When rhombohedral LaAlO3 in R-3c (at 12 GPa) is calculated with GGA-PBEsol (remark: doubtful: the differences between the cells may be largely numerical noise or rounding), the lowest optical phonon at the zone centre (negative if imaginary) is 27.89 cm⁻¹.

When YHI in R-3m is calculated with r2SCAN+rVV10, the magnetic moment is 0.0 μB/atom.

When CsScTe2 in I-42d is calculated with r²SCAN, the density is 3.91 g/cm³, the energy above competing phases is 123 meV/atom and the cohesive energy is 3.66 eV/atom.

We ran r²SCAN on Cu2MgTiO4 in C2/c and found that its bulk modulus is 147 GPa.

When Ca2Ir3P in R-3m is calculated with r²SCAN, the magnetic moment is 0.0 μB/atom.

We ran optB88-vdW on Sc2GaAlO6 in Cm (+1.5% uniaxial strain along [100]) (remark: doubtful) and found that its hole mass (harmonic mean over directions) is 2.295 m_e.

We ran GGA-PBEsol on InCl in Cmcm and found that its hole mass (harmonic mean over directions) is 0.301 m_e, its shear modulus (Hill average) is 8.40 GPa, its Young's modulus (Hill average) is 22.34 GPa, its Poisson's ratio (Hill average) is 0.330 and its longitudinal speed of sound in a polycrystal is 2.702 km/s.

When GaP–GaAs alloy (35% GaAs) doped with Zn to 10^16 cm⁻³ and grown at 850 °C at anion share 0.45 is calculated with r2SCAN (remark: in holes, at the solubility limit), the log10 of the doping limit per cm³ is 20.29.

When iron pyrite (FeS2) is calculated with PET-OMAD-S (machine-learned potential), the shear modulus (Hill average) is 128.6 GPa, the Young's modulus (Hill average) is 307.6 GPa, the elastic constant C11 is 403.8 GPa, the elastic constant C12 is 50.74 GPa, the elastic constant C44 is 103.9 GPa and the Poisson's ratio (Hill average) is 0.196. Experimentally, FeS2 (Pa-3) has a shear modulus of 125.8 GPa (pyrite), a Young's modulus of 286.8 GPa (pyrite, 298 K, average value), a C11 of 360.9 GPa (pyrite, single crystal, bending and twisting rods), a C12 of 31 GPa (single crystal, ultrasonic), a C44 of 105 GPa (pyrite, single crystal) and a Poisson's ratio of 0.15 (pyrite, isotropic polycrystalline average).

We ran r2SCAN+U on iron(II) niobate in P1 and found that its volume is 12 Å³/atom. When FeNb2O6 (Pbcn) is measured, the volume is 11.43 Å³/atom (diffraction).

When Ca2YNbO6 in P2_1/c is calculated with r²SCAN, the density is 4.55 g/cm³, the energy above competing phases is 10 meV/atom and the cohesive energy is 6.56 eV/atom.

When zinc-blende BP in F-43m is calculated with GFN1-xTB (tight binding), the computed smallest direct gap is 3.184 eV. As measured, BP (F-43m) has a smallest direct gap of 4.25 eV (film, photo- and electroreflectance).

When SrHgS2 in I-42d (element: Sr) is calculated with PET-MAD, harmonic (on a structure that the potential relaxed and DFT didn't), the lowest optical phonon at Γ (negative if imaginary) by a learned potential is 35 cm⁻¹, the highest phonon at Γ without the LO shift by a learned potential is 263 cm⁻¹, the lowest phonon among the waves that double the cell (negative if imaginary) by a learned potential is -17 cm⁻¹, the most imaginary phonon (negative, or 0 if there is none) by a learned potential is -24 cm⁻¹ and the top of the phonon spectrum by a learned potential is 288 cm⁻¹.

We ran r²SCAN on La2GaGe2 in P4/mbm and found that its density is 6.41 g/cm³, its cohesive energy is 4.49 eV/atom and its states at Fermi level is 0.49 per eV per atom.

We ran GGA-PBE on a sheet of WSeTe in P63mc (1 layer) and found that its computed band gap is 1.4 eV.

When LaZn5 in P6/mmm is calculated with r²SCAN, the formation energy is -0.3 eV/atom. When it is measured, the formation enthalpy is -188 kJ/mol, or -0.325 eV per atom (at 298 K, by solution calorimetry in tin).